First-principles data

We ran DFT (PBEsol) on Bi2NiLa [P4/nmm, no. 129] and found that its calculated energy band gap is 0.00 eV.
We ran r2SCAN meta-GGA on Al7Cu2Mg3 [R-3m, no. 166] and found that its calculated energy band gap is 0.00 eV.
We ran r2SCAN meta-GGA on CaC4O4 [I41/amd] (-1.6% uniaxial strain along [100]) and found that its calculated energy band gap is 4.19 eV.
When TaNbO5 [Cm] (+4.5% shear strain between [001] and [010]) is calculated with HSE06 hybrid DFT, the calculated energy band gap is 4.37 eV.
We ran r2SCAN meta-GGA on In2Au2CuMgY3 [Amm2, no. 38] and found that its calculated energy band gap is 0.00 eV.
When Al3GaN4 [P-43m] is calculated with DD-RSH-CAM, the calculated energy band gap is 5.40 eV. Experiment gives Al0.75Ga0.25N (alloy, wurtzite, P63mc) a band gap of 5.25 eV (film, 300 K, deep-UV photoluminescence).
When RbCsN3I [P42_12, no. 90] is calculated with r2SCAN+D3(BJ), the calculated energy band gap is 4.80 eV.
We ran HSE06 hybrid DFT on Y2NaKF8 [Pmmm, no. 47] and found that its calculated energy band gap is 8.95 eV.